* Y2CoRuO6 in P21/c, (010) surface, ending in 2 O over Y, from the bulk band edges: HSE06 surface electron affinity 3.70 eV
* RhSbP in P21/c, (100) surface, ending in Sb over Rh, from the bulk band edges: HSE06 surface electron affinity 4.27 eV
* La3CoSiS7 in P63: r2SCAN largest spin moment within a sphere 1.87 μB, mean spin splitting in the top 1 eV of filled states 0.003 eV, mean spin splitting in the bottom 1 eV of empty states 0.006 eV, best other order less best altermagnet 0.0 meV per magnetic atom
* NiRh2S4 in Fd-3m: PET-OMat-S (machine-learned potential) energy of formation -0.48 eV per atom
* MnSn in #191, (10-11)-oriented surface, film thickness 4.2 Å: PBEsol net moment 1.51 μB per atom
* NpO2 in Fm-3m: HSEsol computed band gap 2.46 eV [experiment: NpO2 (Fm-3m): optical gap 2.85 eV (give or take 0.1, at room temperature, by optical absorption, on an epitaxial film)]
* cubic barium oxide (100)/hexagonal tungsten diselenide (0001) interface: r2SCAN+rVV10 work of separation 0.412 J/m², shortest distance across 3.55 Å, interface dipole -0.723 eV
* FrIF2 in #166: r2SCAN electron mass (in the ab plane) 1.0 m_e, electron mass (along c) 0.66 m_e
* Au8Ga2Sn in #12: r2SCAN unscreened plasma energy of free electrons 5.96 eV, least unscreened plasma energy over polarisations 5.67 eV, plasmonic quality −ε1/ε2 at 633 nm 0.93, sunlight absorbed by an opaque piece 25 %, daylight through a 10 nm film 24 %, width of hyperbolic range 0.00 eV
* YRuCu in #74: r2SCAN bulk modulus 137 GPa
* CuInSn in #129: r2SCAN density of states within about 0.2 eV of the Fermi level 0.384 states/eV per atom, Drude plasma energy (mean over directions) 7.257 eV, Drude plasma energy (in the basal plane) 7.394 eV, Drude plasma energy (along c) 6.976 eV, resistivity times mean free path, ρλ (mean over directions) 10.62 10⁻¹⁶ Ω m², resistivity times mean free path, ρλ (in the basal plane) 10.26 10⁻¹⁶ Ω m²
* Mg2Co3Ga in #166, substitutional nickel impurity at the cobalt site, 1 of 12 replaced: HSE06 density of states within about 0.4 eV of the Fermi level 0.269 states/eV per atom, spin polarisation near the Fermi level -2.37 %, net spin moment of the cell 18.14 μB, largest spin moment on one atom 1.879 μB
* Zn5S2Se2Te in R3m: r2SCAN (remark: doubtful) lattice thermal conductivity along the c axis at 300 K 6.654 W/(m K)
* Ti6CuSn2 in #189: MACE-MPA-0 (machine-learned potential) shear modulus (Hill average) 39.11 GPa, Young's modulus (Hill average) 105.5 GPa, elastic constant C11 169.1 GPa, elastic constant C12 97.70 GPa, elastic constant C13 100.8 GPa, elastic constant C33 127.7 GPa
* Sc5Rh in #12: r2SCAN mean Bader basin volume (Sc) 19.8 Å³, mean Bader basin volume (Rh) 34.1 Å³
* C5H6NO3P in Pna21: r2SCAN+rVV10 distance to the next valence band 0.00 eV
* KZnB3O6 in P-1: r2SCAN electrons per atom (filled shells, K 3p) 6.0, band centre from the valence band top (filled shells, K 3p) -11.05 eV, electrons per atom (filled shells, Zn 3d) 9.9, band centre from the valence band top (filled shells, Zn 3d) -3.74 eV, electrons per atom (filled shells, B 2p) 1.1, band centre from the valence band top (filled shells, B 2p) -4.88 eV
* 4H-ZnS, substitutional copper impurity at the zinc site, Wyckoff site 2b, x = 1/3, y = 2/3, z = 0.25: r2SCAN with HSE06 band edges (remark: further charges may be stable) emission width at 300 K (electron capture at charge 0) 0.27 eV
* Cu2HgSnS4 in I-42m, -1% uniaxial strain along [110]: HISS volume 21.2 Å³ per atom
* Sr2Ir4Sn3Sb in P-4m2: r2SCAN field gradient Vzz (Sr) 1.68 ×10²¹ V/m², field gradient's asymmetry (Sr) 0.43, quadrupole coupling size (Sr) 12.4 MHz, highest NQR line (Sr) 2.04 MHz, field gradient Vzz (Sb) -11.5 ×10²¹ V/m², field gradient's asymmetry (Sb) 0.00
* cubic magnesium ditelluride (100) on hexagonal gallium nitride (10-10): r2SCAN+rVV10 with HSE06 band edges valence offset (film less substrate) 1.64 eV, conduction offset (film less substrate) 0.18 eV
* C14H18Cl2N6O6 in P-1: r2SCAN+rVV10 energy above hull 219 meV/atom, cohesive energy 4.70 eV/atom, density 1.65 g/cm³
* Ca2Mg5Zn4 in #71: r2SCAN states at the Fermi level per eV per atom of its element (Ca 3d) 0.66, states at the Fermi level per eV per atom of its element (Zn 3d) 0.005
* ScZr2AuN in #123: r2SCAN quadrupole coupling size (Zr) 62.7 MHz, highest NQR line (Zr) 18.5 MHz, field gradient Vzz (N) 0.57 ×10²¹ V/m², field gradient's asymmetry (N) 0.00, quadrupole coupling size (N) 0.284 MHz, highest NQR line (N) 0.213 MHz